Compound  Space group  Theory  Néel point calculated by the linear-response method [K]  experimental value
trirutile Fe2LiF6  P4_2nm  r²SCAN linear response, Monte Carlo  197  Néel temperature 105 K (by neutron diffraction, on a powder)